ZrO6S [Pnma, #62] by r²SCAN (remark: has imaginary modes; without LO-TO splitting) => highest Γ-point phonon frequency 1279 cm⁻¹
CuCo3NbTa [R3m, #160], under biaxial strain of -1.5% in the (0001) plane by PET-OMat-S (machine-learned potential) (remark: without LO-TO splitting) => highest Γ-point phonon frequency 387 cm⁻¹
Cd5OSe4 [I-4m2, #119], using the Cd5OS4 cell parameters by HSE (remark: without LO-TO splitting) => highest Γ-point phonon frequency 429 cm⁻¹
ScS [P-6m2] by PET-OMAD-S (machine-learned potential) (remark: without LO-TO splitting) => highest Γ-point phonon frequency 327 cm⁻¹
ZnCa2O3 [P-3m1, #164] by r2SCAN+D4 (remark: without LO-TO splitting) => highest Γ-point phonon frequency 538 cm⁻¹
HgMgSe2 [R-3m, #166] by r²SCAN (remark: without LO-TO splitting) => highest Γ-point phonon frequency 250 cm⁻¹
CrRb2Br4 [I4/mmm, #139], using the Rb2CrCl4 cell parameters by HSE (remark: without LO-TO splitting) => highest Γ-point phonon frequency 241 cm⁻¹
Ti2SiGeO8 [I-4m2] by SevenNet-0 (machine-learned potential) (remark: without LO-TO splitting) => highest Γ-point phonon frequency 930 cm⁻¹
WTiS2Te2 [P-6m2, #187], uniaxially strained by +1% along [11-20] by rVV10 (remark: without LO-TO splitting) => highest Γ-point phonon frequency 341 cm⁻¹
ZrSn2C3 [Imm2] by PET-OMat-S (machine-learned potential) (remark: without LO-TO splitting) => highest Γ-point phonon frequency 617 cm⁻¹
Al5MoNbTi [P4/mmm, #123] by GGA-PBEsol (remark: without LO-TO splitting) => highest Γ-point phonon frequency 340 cm⁻¹
AuZrSc4 [P4/mmm, #123] by PET-OMat-S (machine-learned potential) (remark: without LO-TO splitting) => highest Γ-point phonon frequency 205 cm⁻¹
epsilon-bismuth sesquioxide by r²SCAN (remark: without LO-TO splitting) => highest Γ-point phonon frequency 611 cm⁻¹
GaY2Lu3N6 [P-6m2, #187] by MACE-MPA-0 (machine-learned potential) (remark: without LO-TO splitting) => highest Γ-point phonon frequency 659 cm⁻¹
Hg3CdSTe3 [R3m, #160] by PBEsol+U+SOC (remark: without LO-TO splitting) => highest Γ-point phonon frequency 243 cm⁻¹
AgSeO4 [C2/c, #15] by r²SCAN (remark: without LO-TO splitting) => highest Γ-point phonon frequency 865 cm⁻¹
strontium titanium trioxide [R-3, #148] by r²SCAN (remark: without LO-TO splitting) => highest Γ-point phonon frequency 701 cm⁻¹ [experiment: SrTiO3 (cubic perovskite, Pm-3m): highest zone-centre phonon = 546 cm⁻¹ (earlier experimental reports)]
zirconium trisulphide [P21/m, #11] by r2SCAN+D3(BJ) (remark: without LO-TO splitting) => highest Γ-point phonon frequency 542 cm⁻¹ [experiment: highest zone-centre phonon = 525 cm⁻¹ (Raman)]
SrGeV2O8 [C2/m, #12] by PET-OMat-S (machine-learned potential) (remark: without LO-TO splitting) => highest Γ-point phonon frequency 939 cm⁻¹
MnP3O9 [Pccn] by r2SCAN+U (remark: has imaginary modes; without LO-TO splitting) => highest Γ-point phonon frequency 1331 cm⁻¹
ScBiO2I2 [P4mm] by rVV10 (remark: without LO-TO splitting) => highest Γ-point phonon frequency 456 cm⁻¹
BiMgCaI [R-3m, #166] by PET-MAD-S 1.6+D3(BJ) (machine-learned potential) (remark: without LO-TO splitting) => highest Γ-point phonon frequency 240 cm⁻¹
Ti2Pb2O5 [P4/mmm, #123] by HSE (remark: without LO-TO splitting) => highest Γ-point phonon frequency 521 cm⁻¹
NbTiSe4 [P-3m1, #164] by rVV10 (remark: without LO-TO splitting) => highest Γ-point phonon frequency 296 cm⁻¹
GdSb2O4Cl [P4/mmm] by MACE-MPA-0 (machine-learned potential) (remark: without LO-TO splitting) => highest Γ-point phonon frequency 527 cm⁻¹
RhSrTeO6 [P-31c, #163] by r²SCAN (remark: without LO-TO splitting) => highest Γ-point phonon frequency 692 cm⁻¹
olivine lithium nickel phosphate by r2SCAN0 (remark: without LO-TO splitting) => highest Γ-point phonon frequency 1187 cm⁻¹
distrontium diphosphate [C2/m, #12] by r²SCAN (remark: without LO-TO splitting) => highest Γ-point phonon frequency 1101 cm⁻¹
MgAgZn [P-6m2] by PET-MAD-S 1.6 (machine-learned potential) (remark: without LO-TO splitting) => highest Γ-point phonon frequency 202 cm⁻¹
GaGd3O6 [Cmc21, #36] by r²SCAN (remark: without LO-TO splitting) => highest Γ-point phonon frequency 664 cm⁻¹
Mg3Ba2F10 [C2/m, #12] by r²SCAN (remark: without LO-TO splitting) => highest Γ-point phonon frequency 537 cm⁻¹
SrCrTiP3O12 [R3c, #161] by r2SCAN+U (remark: has imaginary modes; without LO-TO splitting) => highest Γ-point phonon frequency 1229 cm⁻¹